Calculated properties

With LDA, we obtain for YPd2Zn (Fm-3m) an E_form of -0.79 eV/atom.
With r2SCAN, we obtain for Ba2MgAu3Ga4 (P-4m2, tetragonal) a real part ε1 of the complex permittivity for 633 nm light of -7.1 and an imaginary part of the dielectric function at 633 nm of 16.
With r2SCAN with HSE06 band edges, we obtain for Cl_{O} in YScO2(O2) (Cm, monoclinic) (Wyckoff site 2a, x = 0.78, y = 0, z = 0.66) a (+1/-1) level relative to the valence band maximum of 2.27 eV and a (+1/-1) level's depth below the conduction band minimum of 3.18 eV.
Calculations on holes in Ti(PO4)F (C2/c) with r2SCAN+SOC yield a Seebeck coefficient (1e+18 cm⁻³ doping, 300 K) of 750 μV K⁻¹, a Seebeck coefficient (1e+19 cm⁻³ doping, 300 K) of 552 μV K⁻¹, a Seebeck coefficient (1e+20 cm⁻³ doping, 300 K) of 356 μV K⁻¹ and a Seebeck coefficient (1e+21 cm⁻³ doping, 300 K) of 172 μV K⁻¹.
With r2SCAN+U, we obtain for Cs2NaMnF6 (I4/mmm) a magnitude of the Na quadrupole coupling constant of 2.97 MHz, a highest-frequency Na NQR line of 1.49 MHz, a Vzz(Mn) of -8.26 ×10²¹ V/m², an EFG asymmetry parameter η at the Mn site of 0.00, a magnitude of the Mn quadrupole coupling constant of 65.9 MHz and a highest-frequency Mn NQR line of 19.8 MHz.
With r2SCAN+rVV10, we obtain for CdAlSbS (R3m) a B0 of 58 GPa.
With r2SCAN, we obtain for Y2Pd4Au3 (C2/m, monoclinic) a CIELAB lightness L* of 75, a redness (a*) of 1, a b* of 0.00 and a C*ab of 1.
Calculations on W3MoTe2Se6 (P-6m2) with r2SCAN+SOC (remark: The undoped crystal's own electrons and holes change the coefficient by 10 μV/K or more up to 10¹⁸ per cm³ at 600 K and up to 10¹⁹ at 900 K, and the second set's often at heavier doping and lower temperature too. Those values, of which some even have their sign reversed, hang on the gap, and on giving electrons and holes the same relaxation time. r2SCAN usually makes a gap too narrow. HSE06 gives these bands a gap of 1.08 eV) yield an intrinsic Seebeck coefficient at 600 K of -323 μV K⁻¹ and an intrinsic Seebeck coefficient at 900 K of -268 μV K⁻¹.
With PBEsol, we obtain for the (211) face of HfZnAl (Imma, orthorhombic) a γ_surf of 1.98 J m⁻².
In the lab, TiS2 (P-3m1) shows a volume of 18.96 Å³/atom (diffraction). With rev-vdW-DF2, we obtain for 1T-TiS2 (P-3m1, trigonal) an average volume per atom of 18.7 Å3/atom.
With r2SCAN+rVV10, we obtain for I-4 ZnAl2Se4(001) on I-42m Cu2CdGeSe4(001) a work of separation of 1.08 J m⁻², a minimum interfacial distance of 2.35 Å and an interfacial dipole energy of 1.50 eV.
With HSE06+SOC, we obtain for holes in Ca2AlSbO6 (P21/c) a maximum PF/τ at 300 K of 17 ×10¹⁰ W/(m K² s), a maximum PF/τ at 600 K of 34 ×10¹⁰ W/(m K² s) and a maximum PF/τ at 900 K of 38 ×10¹⁰ W/(m K² s).